Calculated properties

formula, space group, case, experimental value, functional, remark, result
GdIrSi3, I4mm, -, -, DFT (r2SCAN), -, second-order elastic constant C11 222 GPa; second-order elastic constant C12 78.0 GPa; second-order elastic constant C13 96.7 GPa; second-order elastic constant C33 252 GPa; second-order elastic constant C44 69.8 GPa; second-order elastic constant C66 59.2 GPa
U2ZrS5, Pnma, -, -, DFT (r2SCAN), -, phonon free energy at 50 K 35 meV atom⁻¹; phonon free energy at 100 K 31 meV atom⁻¹; phonon free energy at 200 K 14 meV atom⁻¹; phonon free energy at 298 K -14 meV atom⁻¹; phonon free energy at 600 K -142 meV atom⁻¹; phonon free energy at 1000 K -371 meV atom⁻¹
LiBiMgF6, P-31c, -, -, DFT (r2SCAN), -, basal-plane hole effective mass 2.0 m_e; hole effective mass along the c axis 1.0 m_e
chalcopyrite zinc germanium arsenide, I-42d, positive charge carriers (holes), -, r2SCAN with spin–orbit coupling, "The undoped crystal's own electrons and holes change the coefficient by 10 μV/K or more up to 10¹⁹ per cm³ at 900 K, and the second set's often at heavier doping and lower temperature too. Those values hang on the gap, and on giving electrons and holes the same relaxation time. r2SCAN usually makes a gap too narrow. HSE06 gives these bands a gap of 0.96 eV", Seebeck coefficient S at T = 300 K and doping concentration 1e+18 cm⁻³ 391 μV K⁻¹; Seebeck coefficient S at T = 300 K and doping concentration 1e+19 cm⁻³ 220 μV K⁻¹; Seebeck coefficient S at T = 300 K and doping concentration 1e+20 cm⁻³ 97 μV K⁻¹; Seebeck coefficient S at T = 300 K and doping concentration 1e+21 cm⁻³ 38 μV K⁻¹
Bi2FeTe4, Pnma, -, -, DFT (r2SCAN), -, E_form -0.11 eV per atom
BSiGeP, Cc, -, -, DFT (r2SCAN), -, E_form -0.11 eV per atom
La3Au2In, P4/mmm, -, -, DFT (r2SCAN), -, modulus of elasticity in shear 19.9 GPa; elastic modulus (E) 54.1 GPa; Poisson's ratio ν 0.36; calculated density 9.10 g/cm3; hydrostatic bulk modulus 63.6 GPa; A^U 0.33
YVS3, Pnma, for T = 300 K, -, DFT (r2SCAN), -, median mean free path (MFP) of heat-conducting phonons 23 nm; median group velocity of heat-carrying phonons 2.7 km s⁻¹; median lifetime of the phonons responsible for heat conduction 7.4 ps
Li4SiGeS6, Cm, "(001) biaxial strain, ε = -1.5%", -, RS-DDH, -, computed band gap 2.87 eV
Zn3In2Se6, R3, "Co on Zn's site, in the growth that favours it most", -, r2SCAN+rVV10 with HSE06 band edges, -, defect formation energy at the valence band maximum (q = +1) 0.09 eV; defect formation energy at the valence band maximum (q = 0) 0.11 eV; defect formation energy at the valence band maximum (q = -1) 2.08 eV
Ca2Mg2(CN2)N2, R-3m, -, -, hybrid DFT (HSE06), without LO-TO splitting, highest-frequency Γ mode without LO–TO splitting 2208 cm⁻¹
Cu2CdSnSe2S2, C2, -, -, DFT (r2SCAN), -, CB effective mass me* at 5° from the a* direction 0.053 m_e; electron mass 5° off the c-axis 0.062 m_e; electron m* (∥ b) 0.063 m_e
Fe5CoRh2, I4/mmm, -, -, DFT (r2SCAN), -, shortest Fe–Co distance 2.49 Å; smallest iron–iron separation d_min 2.49 Å; shortest Fe–Rh distance 2.57 Å
Rb2Tc3Se6, C2/c, -, -, r2SCAN+rVV10 shifted to the HSE06 gap, -, zero-frequency electronic refractive index 3.08; electronic part of the relative permittivity (εel) 9.50; n(589 nm) 3.92; Δn (long-wavelength limit) 0.129; birefringence (λ = 589 nm) 0.594; direct absorption onset at α = 1 μm⁻¹ 1.71 eV
HgMoO4, C2/c, -, volume = 13.58 Å³/atom (diffraction), DFT (r2SCAN), -, V/N 13.8 Å³/atom
magnesium germanium nitride, I-42d, -, -, DFT (r2SCAN), -, εs 8.7
CuHg2AlS4, I-42m, -, -, hybrid DFT (HSE06), -, minimum optical phonon frequency ω_min at the Γ point (imaginary modes negative) 41.09 cm⁻¹
Ac2GaSi, P2_1/m, -, -, DFT (r2SCAN), -, magnetic moment 0.00 μ_B/atom
Sr3Ga3Ge2NbO14, P321, -, -, DFT (r2SCAN), -, dimensionless Fröhlich coupling strength for electrons 3.48; electron polaron binding energy 199 meV; electron effective mass including polaronic renormalisation 2.1 m_e; average ħω_LO 54 meV
DyRuB2, Pnma, neutral Dy vacancy, -, DFT (r2SCAN), 4f moments left out, change in net magnetic moment per vacancy 0.00 μB
dolomite-type BaSn(BO3)2, -, electrons in the conduction band, -, r2SCAN with spin–orbit coupling, -, Seebeck coefficient S at T = 900 K and doping concentration 1e+18 cm⁻³ -612 μV K⁻¹; Seebeck coefficient S at T = 900 K and doping concentration 1e+19 cm⁻³ -415 μV K⁻¹; Seebeck coefficient S at T = 900 K and doping concentration 1e+20 cm⁻³ -227 μV K⁻¹; Seebeck coefficient S at T = 900 K and doping concentration 1e+21 cm⁻³ -82 μV K⁻¹
Sc3CSeF, P2_1/m, -, -, DFT (r2SCAN), -, L* 61; CIE a* -6; b* -2; CIELAB chroma C* 6
ScIr4Ga3, P4/mmm, -, -, DFT (r2SCAN), -, average QTAIM atomic volume of Sc 8.9 Å^3; average QTAIM atomic volume of Ir 18.9 Å^3; average QTAIM atomic volume of Ga 10.3 Å^3
Ti2Al3, I4/mmm, -, -, DFT-PBEsol, -, V/N 15.8 Å³/atom